DFT results

At the r2SCAN+rVV10 level, Cu2ZnGeTe4 (I-4, No. 82) (at 300 K) shows a κL of 10 W m⁻¹ K⁻¹, an isotope-pure lattice thermal conductivity (LTC) of 11 W m⁻¹ K⁻¹, a polycrystalline lattice thermal conductivity (100 nm grain size) of 4.4 W m⁻¹ K⁻¹, a lattice heat diffusivity of 6.9 mm²/s, a constant-volume heat capacity of 1.49 MJ/(m³ K) and an anharmonic linewidth/frequency (heat-capacity-weighted, %) of 1.1. When Cu2ZnGeTe4 (I-4) is measured, the thermal conductivity is 3.8 W/(m K) (295 K, less the electrons' part, lattice part).
At the BLYP level, SbTeI (C2/m, No. 12) (remark: it relaxed far from the starting structure) shows a formation enthalpy of -0.23 eV atom⁻¹. As measured, SbTeI (C2/m) has a formation enthalpy of -55.9 kJ/mol (at 298 K, by electromotive force measurements).
According to r2SCAN, the hafnium cobalt silicide HfCoSi2 (Immm, No. 71) has a bandgap calculated with spin–orbit coupling (SOC) of 0.00 eV.
At the HSE06 level, a nearest-neighbor H_i–F_O pair in alpha-SnO (P4/nmm, No. 129) (remark: shallow levels aren't counted) shows a maximum stable charge of 2 e and a min. stable charge state of 0 e.
According to HSE06, the molybdenum tantalum vanadium carbide Mo2TaVC2 (Cm, No. 8) has an electronic DOS in a window of about ±0.2 eV centered on the Fermi energy of 0.394 states/eV per atom.
According to r2SCAN, Hf2RhGa2 (P4/mbm) has a free-carrier plasma frequency of 3.13 eV, a Fermi velocity vF (rms) of 3.97 ×10⁵ m/s, a resistivity–mean free path product (ρλ) of 20.7 ×10⁻¹⁶ Ω m², a smallest intraband plasma frequency of 2.69 eV, a largest intraband plasma frequency of 3.87 eV and a product of resistivity and electron mean free path along the most favourable axis of 14.8 ×10⁻¹⁶ Ω m².
At the r2SCAN level, AgCd2GaSeS3 (Cm) shows an average electronic part of the relative permittivity of 6.098 and an orientationally averaged refractive index in the long-wavelength limit of 2.469.
According to r2SCAN, La2Rh5Cu2Sb (P4/mbm) has an optical reflectivity R at 450 nm of 48 %, an optical reflectivity R at 550 nm of 52 %, an optical reflectivity R at 633 nm of 51 % and an optical reflectivity R at 650 nm of 52 %.
At the LDA level, intermetallic Re2FeSn3 (Cmmm, No. 65) shows a magnetic moment of 0.34 μ_B/atom.
According to r2SCAN, MgCuAu14 (P4/mmm) has a perceptual lightness L* of 83, a CIELAB a* of 12, a b* value of 20 and a chroma C* of 23.
According to WC, CsKTeSe (P3m1, No. 156) (+2.4% uniaxial strain along [11-20]) has an electron effective mass of 0.37 m0.
According to HSE06, PbO2 (I41/amd) has an atomic volume of 15.7 A^3/atom. As measured, PbO2 (P42/mnm) has a volume of 13.87 Å³/atom (diffraction).
At the r2SCAN level, La2Ir2AsPO2 (P4mm, No. 99) shows an atomic volume of 17.8 A^3/atom.
At the r2SCAN+rVV10 level, Y8MgS4 (I4/m) (remark: metallic, and in good metals electrons carry most of the heat) shows a ratio of bulk to shear moduli (K/G) of 1.62, a longitudinal sound velocity of 5.18 km s⁻¹, a transverse elastic wave velocity vt of 3.01 km s⁻¹, an average acoustic velocity of 3.34 km s⁻¹, a θD of 338 K and a minimum lattice thermal conductivity of 0.72 W m⁻¹ K⁻¹.
At the r2SCAN+U+rVV10 level, the aluminum vanadium chloride Al2VCl8 (C2/c, No. 15) (at 300 K) shows a κL of 0.83 W m⁻¹ K⁻¹, an isotope-pure lattice thermal conductivity (LTC) of 0.84 W m⁻¹ K⁻¹, a polycrystalline lattice thermal conductivity (100 nm grain size) of 0.73 W m⁻¹ K⁻¹, a lattice heat diffusivity of 0.56 mm²/s, a constant-volume heat capacity of 1.47 MJ/(m³ K) and an anharmonic linewidth/frequency (heat-capacity-weighted, %) of 2.8.
According to HSE06, Rb2Sn(IO3)6 (R-3, No. 148) has an optical permittivity ε_opt of 3.53, a RI of 1.88, a birefringence δ of 0.025, a below-gap reflectance of 0.093 and an electronic polarizability αe of 48.4 Å³ per formula unit.
At the r2SCAN with HSE06 band edges level, an Er-for-Cu substitution in CuMg₂AlSe₄ (I4̄2m) (in the growth that favours it most) shows a defect formation enthalpy with the Fermi energy at midgap of 2.59 eV.
According to PBEsol, CdSnAsSb (R3m) (+4.5% uniaxial strain along [0001]) has a lowest zone-centre optic mode frequency (negative when imaginary) of 38.71 1/cm.
According to r2SCAN, SnSSe (I212121, No. 24) has a lowest zone-centre optic mode frequency (negative when imaginary) of 42.50 1/cm.
According to optB88-vdW, intermetallic TiVRh (P2/c, No. 13) (at 20 GPa) has an electronic DOS in a window of about ±0.4 eV centered on the Fermi energy of 0.948 states/eV per atom.
According to PBEsol with the coupling to phonons, the palladium zinc arsenide PdZnAs (F-43m, No. 216) has an electronic specific heat coefficient γ of 5.31 mJ/(mol K²).
According to r2SCAN+rVV10, Pm-3m Ba3SnO(100) on Pnma Sb2Se3(100), fit 3 has a smallest cross-interface atomic separation of 3.11 Å and an interface dipole Δ of -2.11 eV.
According to r2SCAN+U, BaNi3V2O8(OH)2 (R-3m, No. 166) has a phonon cutoff frequency of 3334 1/cm, a maximum longitudinal phonon frequency at the Gamma point of 3334 1/cm, an average phonon frequency of 517 1/cm, a Debye temperature θD from the average phonon frequency of 991 K, a width of the largest phonon bandgap of 2248 1/cm and a vibrational zero-point energy of 96.1 meV atom⁻¹.
At the r2SCAN level, the Hf–Zr exchange defect in hafnium zirconium oxide Hf7ZrO16 (P1, No. 1) (charge: 0) shows a ΔE for site exchange of a nearby atom pair of 0.00 eV.